Calculated properties

- BaGaSiH [Cm]: PBEsol length of lattice vector a 7.356 angstrom, b 4.250 angstrom, c-axis lattice parameter 5.090 angstrom, ρ_calc 4.929 g/cm^3
- B2 ruthenium monosilicide: PBEsol length of lattice vector a 2.910 angstrom, ρ_calc 8.707 g/cm^3, ⟨d_NN⟩ 2.520 angstrom, shortest Si–X distance (X in the first shell) 2.520 angstrom, first-shell Si bond distance (max.) 2.520 angstrom [measured: a = 2.909 Å (CsCl type), density 8.5 g/cm³ (β, B2)]
- Cu2Al3, (0001)-oriented film, thickness ≈ 10 Å: PBEsol length of lattice vector a 4.101 angstrom, ⟨d_NN⟩ 2.490 angstrom, separation of the outermost nuclei along the surface normal 8.552 angstrom
- CsO (cesium peroxide) [Immm], biaxial ε_∥ = +1.2%, (001) plane: r2SCAN length of lattice vector a 4.383 angstrom, b 6.538 angstrom, c-axis lattice parameter 7.514 angstrom, ρ_calc 4.594 g/cm^3, ⟨d_NN⟩ 2.238 angstrom, shortest O–X distance (X in the first shell) 1.512 angstrom [measured: CsO (Immm): a = 4.322, b = 6.43, c = 7.517 Å (diffraction, on the paper's own axes); unstrained CsO (orthorhombic, Immm): density 4.7 g/cm³]
- MgMnOS [Cm], +1.2% uniaxial strain parallel to [100]: PBE length of lattice vector a 6.143 angstrom, b 3.241 angstrom, c-axis lattice parameter 6.211 angstrom, ρ_calc 3.756 g/cm^3, ⟨d_NN⟩ 2.228 angstrom, shortest Mn–X distance (X in the first shell) 2.288 angstrom
- HfZrCN [P4/mmm]: PBEsol length of lattice vector a 3.243 angstrom, c-axis lattice parameter 4.581 angstrom, ρ_calc 10.19 g/cm^3, ⟨d_NN⟩ 2.290 angstrom
- CaMg2Bi2 [P-3m1], at 2 gigapascals: PBEsol length of lattice vector a 4.667 angstrom, c-axis lattice parameter 7.452 angstrom, ρ_calc 5.986 g/cm^3, ⟨d_NN⟩ 2.945 angstrom, shortest Ca–X distance (X in the first shell) 3.213 angstrom, first-shell Ca bond distance (max.) 3.213 angstrom [measured: CaMg2Bi2 (Al2CaSi2 type, P-3m1) at ambient pressure: density 5.8 g/cm³ (direct density measurement); CaMg2Bi2 (P-3m1) at ambient pressure: a = 4.73, c = 7.68 Å (diffraction)]
- antifluorite magnesium germanide: PBEsol length of lattice vector a 6.362 angstrom, ρ_calc 3.127 g/cm^3, ⟨d_NN⟩ 2.755 angstrom, mean Ge–neighbor distance (8 nearest neighbors) 2.755 angstrom [measured: a = 6.39 Å, density 3.08 g/cm³ (antifluorite)]